DFT results

Gd2Ag2SeS3 in Cm by r2SCAN meta-GGA => calculated minimum direct energy gap 1.51 eV
Lu6IrBr10 in P-1, no. 2 by HSE06 hybrid DFT => calculated minimum direct energy gap 0.52 eV, calculated E_gap with SO coupling 0.44 eV
Na2Si7As6 in C2/m, no. 12 by HSE06 hybrid DFT => calculated minimum direct energy gap 1.46 eV
SmMoO4Br in P-1, no. 2 by r2SCAN meta-GGA (remark: 4f levels left out) => calculated minimum direct energy gap 2.50 eV
RbCd(NO2)3 in R3, no. 146 by r2SCAN meta-GGA => calculated minimum direct energy gap 2.73 eV
Na6FeS4 in P63mc, no. 186 by HSE06 hybrid DFT => calculated minimum direct energy gap 2.43 eV
C11H21N2O5P in P21 by HSE06 hybrid DFT => calculated minimum direct energy gap 5.44 eV, calculated E_gap with SO coupling 5.40 eV
ordered InAs0.5P0.5 in P-4m2, no. 115 by HSE06 hybrid DFT => calculated minimum direct energy gap 0.89 eV
C10H10N2O4 in P21/c, no. 14 by HSE06 hybrid DFT => calculated minimum direct energy gap 3.42 eV, calculated E_gap with SO coupling 3.42 eV
La2GeB2O8 in Pbcn by HSE06 hybrid DFT => calculated minimum direct energy gap 6.48 eV, calculated E_gap with SO coupling 6.46 eV
Ba3RuO7 in P4/mbm, no. 127 by HSE06 hybrid DFT => calculated minimum direct energy gap 0.50 eV, calculated E_gap with SO coupling 0.36 eV, calculated minimum direct band gap with spin-orbit coupling 0.45 eV
MgGeF6·6H2O in P21/c, no. 14 by HSE06 hybrid DFT => calculated minimum direct energy gap 7.22 eV, calculated E_gap with SO coupling 7.22 eV
potassium hexafluoronickelate(IV) in Fm-3m, no. 225 by HSE06 hybrid DFT => calculated minimum direct energy gap 4.61 eV, calculated E_gap with SO coupling 4.54 eV
Cs3Ho2YS6 in C2/m, no. 12 by r2SCAN+rVV10 (remark: 4f levels left out) => calculated minimum direct energy gap 2.75 eV
Cs2AlP3O10 in P21/c by HSE06 hybrid DFT => calculated minimum direct energy gap 6.58 eV, calculated E_gap with SO coupling 6.54 eV
SrLa2MnO6 in P21/m, no. 11 by HSE06 hybrid DFT => calculated minimum direct energy gap 2.64 eV, density 6.35 g cm⁻³
CdZnSe2 in P3m1 by GW (G₀W₀@r2SCAN) => calculated minimum direct energy gap 2.05 eV, Z_VBM 0.78, spectral weight of the quasiparticle peak at the CBM 0.81, calculated E_gap with SO coupling 1.93 eV, calculated minimum direct band gap with spin-orbit coupling 1.93 eV; vs lab value: CdZnSe2 (alloy, F-43m): band gap 2.1 eV (experimental value quoted from Adachi's 2009 compilation)
LiRuTeO6 in P42nm by r2SCAN meta-GGA => calculated minimum direct energy gap 0.57 eV, calculated E_gap with SO coupling 0.55 eV
Sr2FeH6 in Fm-3m, no. 225 by HSE06 hybrid DFT => calculated minimum direct energy gap 3.78 eV, calculated E_gap with SO coupling 3.70 eV
Y3IrO6 in R-3, no. 148 by GW (G₀W₀@r2SCAN) => calculated minimum direct energy gap 4.05 eV, Z_VBM 0.76, spectral weight of the quasiparticle peak at the CBM 0.79, calculated E_gap with SO coupling 3.85 eV, calculated minimum direct band gap with spin-orbit coupling 3.85 eV
beta-gallium nitride by HSE06 hybrid DFT => calculated minimum direct energy gap 2.97 eV; vs lab value: band gap 3.3 eV (zincblende, direct)
CaFeZn2H8 in P-3, no. 147 by HSE06 hybrid DFT => calculated minimum direct energy gap 3.77 eV, calculated E_gap with SO coupling 3.10 eV
Hf2Ni2AlBi in I-42d, no. 122 by HSE06 hybrid DFT => calculated minimum direct energy gap 0.52 eV, calculated E_gap with SO coupling 0.48 eV, calculated minimum direct band gap with spin-orbit coupling 0.48 eV
RhSeF in P3m1, no. 156 by HSE06 hybrid DFT => calculated minimum direct energy gap 2.78 eV, calculated E_gap with SO coupling 1.70 eV